Within r2SCAN+rVV10, Sn3S4Se2 (P3m1) is found to have a mean atomic volume of 24.2 Å3/atom.
Within r²SCAN, F10 Fr4 Sr3 (I4/mmm) is found to have a mean atomic volume of 23.1 Å3/atom.
Within r²SCAN, As1 Bi1 Sb2 Sc4 (P2/m) is found to have a mean atomic volume of 24.6 Å3/atom.
Within vdW-DF-cx, AuCuAg (P3m1) is found to have a mean atomic volume of 15.3 Å3/atom.
As3 Mg2 Sb1 (Cmc2₁) (2 GPa) was studied in PBEsol, where its mean atomic volume equals 26.4 Å3/atom.
Ga12 La2 Ni1 (P4/nbm) was studied in r²SCAN, where its mean atomic volume equals 18.9 Å3/atom. In the lab, it shows a volume of 19.11 Å³/atom (298 K, diffraction).
Ga2 Y1 (P6/mmm) was studied in revTPSS, where its mean atomic volume equals 20.3 Å3/atom. As measured, Ga2 Y1 (P6/mmm) has a volume of 21.10 Å³/atom (diffraction).
Within PBEsol, K1 N5 O2 P1 (P2₁/c) is found to have a mean atomic volume of 16.0 Å3/atom.